DFT results

According to r2SCAN+rVV10 with HSE06 band edges, the interface between CuPd(110) and bixbyite-structured Sc₂O₃(110) has an electron barrier of 2.59 eV. According to r²SCAN, monoclinic NiPt (P2/m) has a bulk modulus of 222 GPa. According to HSE, monoclinic GeRuO₄ (P2₁/c) has a calculated band gap of 2.35 eV. At the r²SCAN level, rhombohedral CaCuF₆ (R-3) (-1.6% biaxial strain parallel to (0001)) shows a lowest optical phonon at the zone centre (negative if imaginary) of -339.6 cm⁻¹. At the r²SCAN level, Dy4CrGa12 (Im-3m) shows a states at the Fermi level per eV per atom of its element (Dy 5d) of 0.37, a states at the Fermi level per eV per atom of its element (Cr 3d) of 0.64, a states at the Fermi level per eV per atom of its element (Ga 4s) of 0.045 and a states at the Fermi level per eV per atom of its element (Ga 4p) of 0.20. At the r²SCAN level, trigonal GdAl₂Si₂ (P-3m1) shows a states at the Fermi level per eV per atom of its element (Gd 5d) of 0.78, a states at the Fermi level per eV per atom of its element (Gd 4f) of 0.057, a states at the Fermi level per eV per atom of its element (Al 3p) of 0.14 and a states at the Fermi level per eV per atom of its element (Si 3p) of 0.11. According to r²SCAN, cubic Zr₆Pd₁₆Zn₇ (Fm-3m) has a density of 9.67 g/cm³, an energy above competing phases of 60 meV/atom, a cohesive energy of 4.45 eV/atom and a states at Fermi level of 0.67 per eV per atom. At the HSE06 with spin-orbit coupling, on the junction's k-mesh level, rhombohedral Ag₃Mg₂SbO₆ (R-3c) (plane: (0 0 1), donors: 10, acceptors: 10, bias: 0.3, permittivity: 2) shows a calculated band gap of the junction's crystal, with spin-orbit coupling of 2.35 eV. According to HSE06 + spin-orbit coupling, Ca2AuN (Cmcm) has a undoped conductivity over relaxation time (a, 300 K) of 66 ×10¹⁸ per Ω m s, a undoped conductivity over relaxation time (a, 600 K) of 95 ×10¹⁸ per Ω m s and a undoped conductivity over relaxation time (a, 900 K) of 130 ×10¹⁸ per Ω m s. According to r²SCAN, SnPO4 (P21/c) has a distance to the next valence band of 0.00 eV. According to r²SCAN, Rb2Te5 (C2/m) has a lowest optical phonon at the zone centre (negative if imaginary) of 42.83 cm⁻¹, a mean lattice thermal conductivity at 300 K of 0.596 W/(m K) and a mean lattice thermal conductivity at 300 K with a single isotope of each element of 0.600 W/(m K). Experiment gives PrRuGe (P4/nmm) an ordered moment of 2.39 μB (for Pr, by neutron diffraction). According to HSE03, PrRuGe (P4/nmm) has a density of states within about 0.2 eV of the Fermi level of 0.640 states/eV per atom, a spin polarisation near the Fermi level of -12.61 % and a largest spin moment on one atom of 2.070 μB.